Simulation summary

r2SCAN+rVV10 gives C14H20Cl2N2Na2O7S2 [#5] (remark: without LO-TO splitting) a highest zone-center phonon of 3685 cm-1. SevenNet-l3i5 (machine-learned potential) predicts that scandium indium aluminum nitride (Sc3In2AlN6) [#38] (remark: without LO-TO splitting) has a highest zone-center phonon of 597 cm-1. r2SCAN+rVV10 gives lead titanium oxide (Pb15TiO17) [#25] (remark: without LO-TO splitting) a highest zone-center phonon of 778 cm-1. MACE-MPA-0 (machine-learned potential) predicts that iridium palladium germanide (IrPdGe4) [#123] (remark: without LO-TO splitting) has a highest zone-center phonon of 191 cm-1. r2SCAN predicts that strontium silver oxide (SrAg2O2) [#164] (remark: without LO-TO splitting) has a highest zone-center phonon of 370 cm-1. r2SCAN+rVV10 predicts that TlC6OF5 [#2] (remark: without LO-TO splitting) has a highest zone-center phonon of 1668 cm-1. HSE06 gives ruthenium palladium nickel germanide (RuPd2NiGe2) [#115] (uniaxial strain ∥ [001]: +1.5%, transverse dimensions constant) (remark: without LO-TO splitting) a highest zone-center phonon of 275 cm-1. SevenNet-0 (machine-learned potential) gives intermetallic ScRhPt2 [#123] (remark: without LO-TO splitting) a highest zone-center phonon of 183 cm-1. PET-OMat-S (machine-learned potential) gives cadmium mercury telluride (Cd4HgTe5) [#160] (at 8 GPa) (remark: without LO-TO splitting) a highest zone-center phonon of 184 cm-1. MACE-MPA-0 (machine-learned potential) gives Cs2Ca2PAs [P4mm] (remark: without LO-TO splitting) a highest zone-center phonon of 220 cm-1. PBEsol predicts that intermetallic Ba10CaLa [#139] (remark: without LO-TO splitting) has a highest zone-center phonon of 113 cm-1. r2SCAN+rVV10 gives calcium magnesium antimonide (CaMg2Sb2) [#164] (remark: without LO-TO splitting) a highest zone-center phonon of 253 cm-1. PET-OMAD-S (machine-learned potential) predicts that NaCl-type strontium oxide (under +1.2% shear between [001] and [110]) (remark: without LO-TO splitting) has a highest zone-center phonon of 198 cm-1. In the lab, unstrained SrO (Fm-3m) shows a highest zone-centre phonon of 227 cm⁻¹ (infrared dielectric response). r2SCAN+rVV10 gives Ga2TeSe2 [Cc] (remark: without LO-TO splitting) a highest zone-center phonon of 281 cm-1. SevenNet-0+D3(BJ) (machine-learned potential) gives PNO2F6 [#65] (at 2 GPa) (remark: without LO-TO splitting) a highest zone-center phonon of 2454 cm-1. PET-OMat-S+D3(BJ) (machine-learned potential) gives hafnium tin sulfide (Hf2SnS6) [#162] (remark: without LO-TO splitting) a highest zone-center phonon of 334 cm-1. r2SCAN predicts that SiGe3 [#160] ((0001) in-plane biaxial strain of -3%) (remark: without LO-TO splitting) has a highest zone-center phonon of 426 cm-1. r2SCAN predicts that niobium sulfide (Nb2S5) [#43] (remark: doubtful: this method may have relaxed the cell to another structure than the given one; without LO-TO splitting) has a highest zone-center phonon of 540 cm-1. r2SCAN predicts that magnesium zinc oxide (MgZn5O6) [#164] (remark: without LO-TO splitting) has a highest zone-center phonon of 618 cm-1. r2SCAN gives In5Ga2P5As2 [#160] ((0001) in-plane biaxial strain of -1.5%) (remark: without LO-TO splitting) a highest zone-center phonon of 372 cm-1. PET-OMat-S (machine-learned potential) predicts that intermetallic TiCo4Cu3 [#139] (in the TiCo4Al3 lattice) (remark: without LO-TO splitting) has a highest zone-center phonon of 245 cm-1. PBEsol predicts that vanadium diboride [#194] (remark: without LO-TO splitting) has a highest zone-center phonon of 1013 cm-1. r2SCAN gives Ca6Ge2NF [#225] (remark: has imaginary modes; without LO-TO splitting) a highest zone-center phonon of 471 cm-1. MACE-MPA-0 (machine-learned potential) gives barium scandium zinc germanide (BaScZn2Ge2) [#164] (remark: without LO-TO splitting) a highest zone-center phonon of 213 cm-1.